First-principles data

With HSE06, we obtain for Sr2TaNO3 in Immm (under an applied pressure of 8 GPa) a computed E_g (direct) of 1.701 eV and a harmonic average of the effective mass of holes over crystal directions of 0.363 m0.

With HSE06, we obtain for gallium(II) oxide in Immm a computed E_g (direct) of 3.075 eV.

Calculations on Ag2GeS3 in Cmc2_1 (-3.6% strain along [010], no Poisson relaxation) with LC-ωPBE yield a computed E_g (direct) of 6.964 eV. In experiments on unstrained Ag2GeS3 (Cmc21), the smallest direct gap is 2.13 eV (powder, UV-vis diffuse reflectance).

With HSE06, we obtain for layered perovskite Ca3Ti2O7 (+1.5% biaxial (001) strain at constant perpendicular cell length) a computed E_g (direct) of 4.011 eV. In the lab, unstrained Ca3Ti2O7 (Cmc21) shows a band gap of 3.94 eV (single crystal, 300 K, optical absorption).

With GW (G0W0@PBE), we obtain for B1 magnesium selenide (+5.4% [110]/[001] shear strain) a computed E_g (direct) of 3.547 eV. In experiments on unstrained MgSe (zincblende, F-43m), the band gap is 4.0 eV.

Calculations on Rb2SnBrI3 in Immm with DD-r2SCANH+SOC yield a computed E_g (direct) of 1.418 eV.

Calculations on the ZrSnS4(1 0 0) surface in P2_1 (film thickness 18.7 Å) with HSE12 yield a computed E_g (direct) of 1.674 eV.

Calculations on VIrGe in F-43m with PBE0-1/3 yield a computed E_g (direct) of 2.993 eV.

With PBEsol+D3, we obtain for Ca2LaAuSe4 in Cmmm a computed E_g (direct) of 1.526 eV.

Calculations on C2H2N6O4 in P2_1/c (under an applied pressure of 2 GPa) with LDA yield a computed E_g (direct) of 2.878 eV.

Calculations on CsHgNO3Cl2 in P63/mmc (+0.5% biaxial strain in the (10-10) plane) with HSE12s yield a computed E_g (direct) of 5.286 eV. In experiments on unstrained CsHgNO3Cl2 (P63/mmc), the band gap is 3.1 eV.

With HSE06, we obtain for caesium peroxide in Cmce (+2.25% strain along [010], no Poisson relaxation) a computed E_g (direct) of 3.197 eV.